Computed values

## Sn2ZnO3 (P-3m1)
PBEsol results
V/N: 13.6 Å3/atom

## Na2TlVO4 (I-42m)
r²SCAN results
V/N: 15.4 Å3/atom

## CsMn₂P₂ (I4/mmm)
r2SCAN+rVV10 results
G-modulus: 25.3 GPa
Young's modulus: 61 GPa

## NaH (P6₃/mmc)
r²SCAN results
theoretical density: 1.22 g/cm³
atomisation energy per atom: 1.96 eV atom⁻¹
observed: NaH (Fm-3m): density 1.39 g/cm³ (298 K), cohesive energy 1.98 eV per atom

## ScTaO₄ (I4̄m2)
HSEsol results
theoretical band gap: 4.09 eV

## CoSn (P6/mmm)
r²SCAN results
theoretical density: 8.88 g/cm³

## SiGe (Pmma), Si-site In, on 1 of 16 sublattice sites
r²SCAN results
remark: doubtful
substitutional energy: 0.87 eV

## rock-salt MgS
HSE06 results
theoretical band gap: 3.81 eV

## CoNi (P6̄m2)
r²SCAN results
maximum local moment m_max: 1.98 Bohr magnetons
magnetization: 1.41 T
absolute DOS spin polarization at E_F: 71 %
energy advantage of parallel spin alignment over the best alternative arrangement: 110 meV per magnetic atom
observed: CoNi (alloy, Fm-3m): ordered moment 1.8 μB (for Co, neutron diffuse scattering); CoNi (Fm-3m): saturation moment per atom 1.2 μB (extrapolated to 0 K and infinite field, magnetic induction)

## Sc₂CH₂ (P3̄m1)
r2SCAN+rVV10 results
theoretical density: 3.22 g/cm³
energy relative to competing phases: -35 meV per atom
atomisation energy per atom: 4.93 eV atom⁻¹
density of states at the Fermi energy: 0.11 per eV per atom

## ScIn₃Cl₆ (P2₁/c), spin-paired calculation
r2SCAN+rVV10 results
V/N: 28.0 Å3/atom

## GeCoSi (F4̄3m)
PBEsol results
theoretical density: 6.556 g/cm³
avg. NN distance r_NN: 2.359 angstrom
cell parameter a: 5.448 angstrom
mean distance between the germanium site and the 4 closest atoms: 2.359 angstrom